According to GGA-PBE, orthorhombic AgNbO$_3$ (Pbcm, no. 57) has a lattice constant a of 5.646 Å, a lattice constant b of 5.713 Å and a lattice constant c of 15.653 Å. Experimentally, it has a = 5.546, b = 5.603, c = 15.636 Å (292 K, diffraction, on the paper's own axes).

At the r²SCAN+rVV10 level, YCu$_2$Sb$_2$ (Cmcm, no. 63) shows a net magnetic moment of 0.00 μB per atom.

According to r²SCAN+rVV10, Rb6OTe2 (P-3m1) has a rms displacement along one axis at 0 K (Rb) of 0.057 Å, a rms displacement along one axis at 0 K (O) of 0.071 Å and a rms displacement along one axis at 0 K (Te) of 0.047 Å.

According to r²SCAN + spin-orbit coupling, Ba$_4$PdO$_6$ (R$\bar{3}$c, no. 167) has a valence spin splitting of 0.00 meV, a valence spin splitting coefficient α of 0.00 eV Å, a conduction spin splitting of 0.00 meV and a conduction spin splitting coefficient α of 0.00 eV Å.

According to r²SCAN, ordered HgAs$_{1.5}$P$_{0.5}$ (P2$_1$, no. 4) (temperature: 300) has a lattice thermal conductivity along c at 300 K by the Boltzmann equation in r2SCAN of 0.70 W/(m K).

According to GGA-PBEsol, NbW$_2$Ge$_2$Si$_4$ (I4mm, no. 107) has a volume of 14.2 Å³ per atom.

At the r²SCAN with independent particles and HSE06's gap, at 589 nm level, BaZnOS (Cmcm) (gap: HSE06, wavelength: 589, thickness: 500) shows a refractive index at 589 nm, if that lies below the direct gap of 2.21 and a birefringence at 589 nm, if that lies below the direct gap of 0.176.

At the r²SCAN level, Y3Pd7Ge2 (I4/mmm) shows a states at the Fermi level of 0.51 per eV per atom.

According to HSE, TiNi$_4$Cu (F$\bar{4}$3m, no. 216) (same cell size and shape as ScNi$_4$Cu) has a lowest optical phonon at the zone centre (negative if imaginary) of 82.60 cm⁻¹.

According to DFT-LDA, Ni3Te4 (R-3m) (remark: doubtful: it includes the strain energy of another functional's geometry) has a formation energy of -0.02 eV per atom.

At the GGA-PBEsol level, Ir$_2$TaGa (I4/mmm, no. 139) shows a formation energy of -0.58 eV per atom.

At the HSE level, CsTlF2 (Amm2) shows a formation energy of -2.20 eV per atom.